First-principles data

Task: estimate the HSE06 result for Sr2NiTeO6 in Fm-3m.
Answer: computed Eg (direct) 3.59 eV and computed Eg^SOC 3.59 eV
As measured, Sr2NiTeO6 (C2/m) has an optical gap of 3.97 eV (at room temperature, by diffuse reflectance, on a powder) and a band gap of 3.97 eV (powder, diffuse reflectance).

Q: What does AMSET without the carriers' screening of phonons (r²SCAN's bands fitted to HSE06's, with spin-orbit coupling) give for strontium phosphide (Sr3P2) in I-42d?
A: The AMSET-calculated hole mobility μh at 600 K is 5 cm²/Vs, the maximum p-type power factor at 600 K from AMSET is 3.4 μW/(cm K²), the p-type Seebeck coefficient S (10¹⁹ cm⁻³, 600 K, AMSET) is 409 uV/K, the figure of merit zT at 600 K and optimal hole doping, using an assumed value of κl is 0.19, the AMSET hole mobility along the second-best axis at 600 K is 7 cm²/Vs and the hole POP scattering rate at 600 K (undoped crystal) is 276.4 per ps.

Q: What does r²SCAN+rVV10 give for SbICl4 in P1?
A: The occupied Cl 3p band center relative to the valence band maximum is -2.54 eV.

Q: What does r²SCAN+rVV10 give for Ba2Ge2Te5 in Pna21?
A: The energy above the convex hull is 0.0 meV per atom, the energy of cohesion is 3.82 eV/atom, the density is 5.69 g cm⁻³ and the formation energy per atom including spin-orbit coupling is -1.023 eV/atom.
In experiments on it, the density is 5.755 g/cm³ (orthorhombic, X-ray density).

Task: estimate the r²SCAN result for Sc3Au on amorphous Al2O3 (remark: a learned potential made the glass).
Answer: vacuum work function of the separated metal slab 3.10 eV and work of separation W_sep without relaxation 3.82 J/m^2

Q: What does HSE06 give for AlB4N4P in R3m?
A: The computed Eg^dir is 2.355 eV.

Task: estimate the r²SCAN+rVV10 result for Ca2CuSi in R3m.
Answer: fractional change in magnetic moment per fractional change in volume -5.74 and bulk modulus B 32.1 GPa

Task: estimate the r²SCAN result for La8In3Sn in Pmmn.
Answer: E_form -0.6 eV/atom